ordered CaTe₀.₇₅Se₀.₂₅ (Pm3̄m) by DFT-PBEsol → formation energy -1.72 eV atom⁻¹
AgAu₂Br₃ (Cmme) by r2SCAN, averaged at 300 K → average effective mass of holes 0.54 mₑ
HfTiB2 (P4/mmm), on the lattice of HfTiC2 by DFT-PBEsol → phonon-limited basal-plane resistivity at room temperature 7.655 μΩ-cm, c-axis resistivity due to electron-phonon scattering at room temperature 7.439 μΩ-cm, electron-phonon mass enhancement parameter λ 0.436, 300 K electron mean free path 8.644 nm
alpha′-Ga₂S₃ (Cc) by r2SCAN+rVV10 → total magnetic moment per atom 0.00 μ_B/atom
Li2Si6O13 (P-1) by r2SCAN+rVV10 → ΔE vs. competing phases 39 meV atom⁻¹
SnCl₂ (Pmn2₁) by r2SCAN+rVV10 → mass density 3.68 g/cm³, ΔE vs. competing phases 34 meV atom⁻¹, crystal binding energy relative to isolated atoms 3.21 eV atom⁻¹ [measured: SnCl2 (Pnma): cohesive energy 870.6 kJ/mol (enthalpy of atomisation at 298.15 K); SnCl2 (phase not stated): density 3.95 g/cm³ (orthorhombic)]
AlB2-type YB₂ by DFT-r2SCAN → atomic volume 12.1 Å^3/atom [measured: volume 12.12 Å³/atom (diffraction)]
TiAgAl₂ (P4/mmm) by DFT-PBEsol → electron-phonon resistivity at 300 K 12.4 μΩ-cm
Sr₂VO(AsO₄)₂ (Cc) by r2SCAN+U → mass density 4.74 g/cm³, ΔE vs. competing phases -15 meV atom⁻¹
KV₂O₄ (P2₁/m) by DFT-PBE → formation energy -2.25 eV atom⁻¹
B₂O₃ (P4₂/mnm) by DFT-r2SCAN → formation energy -2.46 eV atom⁻¹ [measured: B2O3 (phase not stated): formation enthalpy -1263.6 kJ/mol (298 K)]
LiF (Fm-3m), at 10 GPa by PET-OMAD-S (machine-learned potential) → atomic volume 7.2 Å^3/atom [measured: LiF (Fm-3m) at ambient pressure: volume 8.17 Å³/atom (diffraction)]